DFT results

Ga2Al4O9 (P-3c1), temperature: 300 by PET-OMAD, anharmonic (SCPH), at 300 K, on a structure that the potential relaxed and DFT didn't → mean atomic volume at 300 K by SCPH with a machine-learned force field (MLFF) 9.05 Å³/atom, vibrational entropy at 300 K by SCPH in a learned potential 192 J/(mol K)
LuN (Fm-3m), temperature: 300 by PET-MAD, anharmonic (SCPH), at 300 K, on a structure that the potential relaxed and DFT didn't → mean atomic volume at 300 K by SCPH with a machine-learned force field (MLFF) 13.22 Å³/atom, vibrational entropy at 300 K by SCPH in a learned potential 46.2 J/(mol K); vs observed: volume 13.53 Å³/atom (diffraction)